GdCoC [P42/mmc] / DFT (r2SCAN) / Gd 5d contribution to N(E_F) in states per eV per Gd atom 0.25 / Gd 4f contribution to N(E_F) in states per eV per Gd atom 0.023 / Co 3d contribution to N(E_F) in states per eV per Co atom 1.02 / C 2p contribution to N(E_F) in states per eV per C atom 0.087
Ac4N2STe2 [C2/m] / r²SCAN+rVV10 / EFG V_zz (S) -1.74 ×10²¹ V/m² / electric field gradient asymmetry η at the sulfur nucleus 0.47 / size of the S NMR quadrupolar coupling C_Q 2.92 MHz / highest nuclear quadrupole resonance frequency of sulfur 1.52 MHz
LaWN2 [P4/mmm] / r²SCAN+rVV10 / DOS within ~0.4 eV of E_F 0.316 states/eV per atom
Hf2Mg3 [R-3m] / DFT (r2SCAN) / average Bader volume per Mg atom 18.9 Å³ / average Bader volume per Hf atom 28.4 Å³
Cl4FeH [P21/m] / r²SCAN+U+rVV10 / minimum hydrogen–chlorine bond distance d_min 1.29 Å / minimum iron–chlorine bond distance d_min 2.15 Å
NiAs-type AlAs [P63/mmc], B substitutional on Al, 1 out of 18 / hybrid DFT (HSE06) (remark: doubtful: it includes the strain energy of another functional's geometry) / substitution energy E_sub 2.6 eV
Nb2O4Sr [Pbcm], vacant Nb site, 4d position, fractional coordinates 0.16, 0.75, 0.25, optimal growth conditions for forming this defect / r²SCAN with HSE06 band edges / formation energy in the -3 charge state with the Fermi level at the valence band maximum 6.30 eV
hexagonal GaN, Sc substitutional on Ga complexed with a H interstitial defect / hybrid DFT (HSE06) / total magnetic moment in charge state +1 0 μ_B / total magnetic moment in charge state -1 0 μ_B
crystalline niobium/alumina gate stack, interfacial oxygen 4.5 nm⁻² / DFT (r2SCAN) (remark: a learned potential made the glass) / metal work function after separation from the dielectric 4.659 eV / W_sep (unrelaxed) 2.255 J/m^2
hieratite (F6K2Si) / DFT (r2SCAN) / r2SCAN E_g w/o SOC 8.59 eV; vs expt.: optical gap 9.6 eV (powder, 7.3 K, exciton peak in synchrotron VUV luminescence excitation spectrum)
Th3CmO8 [R-3m] / DFT (r2SCAN) / R at λ = 450 nm 14 % / R at λ = 550 nm 13 % / R at λ = 633 nm 14 % / R at λ = 650 nm 14 %
Ni9VZr2 [P4/mmm] / DFT (r2SCAN) / interband contribution to ε_2 at 0.5 eV 28 / interband contribution to ε_2 at 0.75 eV 24 / interband contribution to ε_2 at 1 eV 29 / interband contribution to ε_2 at 1.25 eV 34 / interband contribution to ε_2 at 1.5 eV 44 / interband contribution to ε_2 at 2 eV 49
BaCaO5Pd2 [P21] / PET-MAD, harmonic, on a structure that the potential relaxed and DFT didn't / wavenumber of the lowest-lying q = 0 optical phonon computed with an ML potential (negative for an unstable mode) 15 cm⁻¹ / highest Γ-point phonon frequency without LO-TO splitting (machine-learning potential) 625 cm⁻¹ / lowest cell-doubling zone-boundary phonon frequency (MLIP, imaginary modes shown as negative) 7 cm⁻¹ / most negative phonon frequency (MLIP, 0 if no imaginary modes) 0 cm⁻¹ / MLIP maximum phonon frequency 642 cm⁻¹ / average vibrational frequency calculated with a machine-learned force field 303 cm⁻¹
NbNi14Ti [P4/mmm] / DFT (r2SCAN) / cell volume per atom 11 Å3/atom
Ge3Mn2PtSc3 [Amm2] / DFT (r2SCAN) / stiffness matrix element C11 183 GPa / stiffness matrix element C12 58.0 GPa / stiffness matrix element C13 84.6 GPa / stiffness matrix element C22 178 GPa / stiffness matrix element C23 65.6 GPa / stiffness matrix element C33 197 GPa
F2FeS6 [P-1], ISPIN = 1 / r²SCAN+rVV10 / unit-cell parameter a 3.422 Å / unit-cell parameter b 6.825 Å / c lattice constant 6.819 Å / theoretical density 3.145 g/cm3 / mean nearest-neighbor separation 2.058 Å
BaWN3 [P1], C substituting for N (site 6 of 6), 8.33% C / r²SCAN+D3(BJ) / calculated HOMO-LUMO gap 0.094 eV
KSr2NSe [P4/mmm] / MS2 / cell volume per atom 27 Å3/atom
BeP2 [C2/c] / r²SCAN+SOC (remark: The undoped crystal's own electrons and holes change the coefficient by 10 μV/K or more up to 10¹⁸ per cm³ at 900 K, and the second set's often at heavier doping and lower temperature too. Those values hang on the gap, and on giving electrons and holes the same relaxation time. r2SCAN usually makes a gap too narrow. HSE06 gives these bands a gap of 1.53 eV) / intrinsic thermopower along the most conductive direction at 600 K -13 μV K⁻¹ / intrinsic thermopower along the most conductive direction at 900 K 38 μV K⁻¹ / 600 K undoped thermopower along the axis of second-highest σ 111 μV K⁻¹ / 900 K undoped thermopower along the axis of second-highest σ 83 μV K⁻¹ / intrinsic thermopower along the third most conductive direction at 600 K 68 μV K⁻¹ / intrinsic thermopower along the third most conductive direction at 900 K 10 μV K⁻¹
zinc germanium nitride (100) on hexagonal boron nitride (0001) / r²SCAN+rVV10 / interfacial work of separation 0.45 J/m^2 / minimum distance across the interface d_min 1.68 Å / dipole-induced potential shift at the interface 0.25 eV
Be2Cl6KRb [C2/c] / r²SCAN+rVV10 shifted to the HSE06 gap / RI at 589 nm (25° from the c axis) 1.55 / refractive index n_b at 589 nm 1.59 / refractive index at 589 nm in a direction 46° from the a axis 1.60
AgF6GaNi [P-31c] / hybrid DFT (HSE06) / ion-clamped dielectric constant 2.26 / refractive index 1.50 / birefringence 0.033 / sub-gap reflectivity R 0.040 / electronic polarisability 8.57 Å³ per formula unit
Ni2PdTi2 [P4/mbm] / DFT-PBEsol / DOS within ~0.2 eV of E_F 0.599 states/eV per atom
Au2HPS4 [P1], biaxially strained by +3% in the (001) plane / DFT-PBEsol / wavenumber of the lowest-lying optical phonon at the Brillouin zone centre (negative if imaginary) 42.68 cm⁻¹ / relative permittivity ε_r (electronic contribution, averaged over directions) 5.874 / orientationally averaged refractive index in the long-wavelength limit 2.424
AsSbSr [Cm] / r²SCAN+rVV10 / average Bader volume per Sr atom 19.6 Å³ / average Bader volume per Sb atom 35.5 Å³ / average Bader volume per As atom 31.1 Å³
Y6In5Sn [Immm] / DFT (r2SCAN) / theoretical density 6.39 g/cm3
Bi5Y3Zr [P63/mcm] / r²SCAN+rVV10 / mean imaginary part of the interband dielectric function from 800 to 2500 nm 28
InO3Pr [Pnma], vacant O site, crystallographic site 8d, x/a = 0.2, y/b = 0.56, z/c = 0.69 / r²SCAN with HSE06 band edges (remark: further charges may be stable) / ZPL position for hole capture by a center of charge +1 2.55 eV / Franck–Condon shift for hole capture at charge +1 0.93 eV / average phonon energy for hole capture in charge state +1 42 meV / S (Huang–Rhys, lower bound) for h⁺ capture at q = +1 22.1 / classical nonradiative hole-trapping barrier (defect charge +1 before capture) 0.71 eV / emission peak energy for radiative hole capture in charge state +1 1.62 eV
Cu2InAlSe4 [I-4], Mg on In's site, in the growth that favours it most / r²SCAN with HSE06 band edges / defect formation enthalpy with the Fermi energy at midgap 0.13 eV
D019 SnTi3, Pt substitutional on Sn, 1 out of 6 / DFT (r2SCAN) / DOS within ~0.4 eV of E_F 1.107 states/eV per atom
Bi2Te [P-3m1] / r²SCAN+rVV10 / cell volume per atom 35 Å3/atom
SrPtAl3 [Pnma] / DFT (r2SCAN) / optical absorption per unit volume of a small spherical particle in water between 400 and 700 nm 17 μm²/μm³ / optical absorption per unit volume of a small spherical particle in water between 700 and 1350 nm 6.6 μm²/μm³